| crystal | symmetry | system | theory | remark | volume [Å³ per atom] | experimental value |
|---|---|---|---|---|---|---|
| CeTaSbO | P4/nmm | - | DFT (r2SCAN) | doubtful: the cell isn't fully relaxed | 20.4 | - |
| PrPtSb | P63mc | - | DFT (r2SCAN) | - | 24.9 | - |
| Cs2InScS4 | P-3m1 | - | r2SCAN0 | - | 26.1 | - |
| Mg5InBi4 | C2/m | - | r2SCAN+rVV10 | - | 29.4 | - |
| IrO2 | P42/mnm | ε_biax = -3.6% in the (110) plane | DFT (PBEsol) | - | 10.0 | unstrained IrO2 (P42/mnm): volume = 10.68 Å³/atom (diffraction) |
| CsPrZnTe3 | Cmcm | - | r2SCAN+rVV10 | - | 37.5 | volume = 37.15 Å³/atom (153 K, diffraction) |
| Ti2Ir3O10 | Cmmm | - | DFT (r2SCAN) | - | 10.6 | - |
| K2CdO2 | Pbcn | - | DFT (r2SCAN) | - | 19.1 | volume = 19.20 Å³/atom (diffraction) |
| Zr2Ti5C3N4 | R3m | ε_biax = +1.2% in the (0001) plane | GFN1-xTB (tight binding) | - | 10.1 | - |
| Y4ZrTa3As4 | C2/m | - | PET-OMat-S (machine-learned potential) | - | 20.9 | - |
| chalcopyrite AgAlTe2 | - | ε_biax = +1.6% in the (110) plane | AM05 | - | 30.8 | unstrained AgAlTe2 (I-42d): volume = 29.31 Å³/atom (diffraction) |
| BaMgCdBi2 | P3m1 | - | r2SCAN+rVV10 | - | 33.8 | - |
| KInGa2Br8 | P-3 | - | r2SCAN+rVV10 | - | 35.1 | - |
| GdAsS | Pnma | - | DFT (r2SCAN) | - | 21.4 | - |
| NbCrN | P4/nmm | -2% uniaxial strain along [001] | hybrid DFT (HSE06) | - | 10.7 | unstrained NbCrN (P4/nmm): volume = 11.36 Å³/atom (diffraction) |
| rock salt BaO | - | - | DFT-LDA | - | 20.3 | - |